Simulation summary

gamma-copper(I) bromide by PET-OMAD, harmonic, on a structure that the potential relaxed and DFT didn't (remark: without LO-TO splitting) → highest zone-center phonon 143 cm⁻¹; vs observed: highest zone-centre phonon 135 cm⁻¹ (77 K, inelastic neutron scattering)
hexagonal LiCa2AgP2 (space group #187) by SevenNet-0 (machine-learned potential) (remark: without LO-TO splitting) → highest zone-center phonon 424 cm⁻¹
tetragonal Ti3W2V (space group #123) by DFT (PBEsol) (remark: not the ground state; doubtful; without LO-TO splitting) → highest zone-center phonon 254 cm⁻¹
tetragonal MgAg2ZrSe4 (space group #82) by DFT (PBEsol) (remark: without LO-TO splitting) → highest zone-center phonon 271 cm⁻¹
SrRh2As2 (space group I4/mmm) by r2SCAN meta-GGA (remark: without LO-TO splitting) → highest zone-center phonon 242 cm⁻¹
ZrNb3C2N2 (space group Pmmm) by PET-OMAD-S (machine-learned potential) (remark: without LO-TO splitting) → highest zone-center phonon 620 cm⁻¹
rhombohedral PbZnTe2 (space group #160) by DFT-LDA (remark: without LO-TO splitting) → highest zone-center phonon 210 cm⁻¹
orthorhombic Sc2GeO5 (space group #36), in the Sc2SiO5 lattice by rigid-ion Morse (force field) (remark: without LO-TO splitting) → highest zone-center phonon 1068 cm⁻¹
BaSrAl2Ga2O8 (space group P-3), -0.5% biaxial strain in the (0001) plane by DFT (PBEsol) (remark: without LO-TO splitting) → highest zone-center phonon 892 cm⁻¹
tetragonal calcium titanate (space group #140) by r2SCAN meta-GGA (remark: has imaginary modes; without LO-TO splitting) → highest zone-center phonon 843 cm⁻¹
tetragonal NiCuSn (space group #139) by DFT-LDA (remark: without LO-TO splitting) → highest zone-center phonon 245 cm⁻¹
monoclinic ordered Hf0.5Zr0.5V5 (space group #12) by MACE-MPA-0 (machine-learned potential) (remark: without LO-TO splitting) → highest zone-center phonon 250 cm⁻¹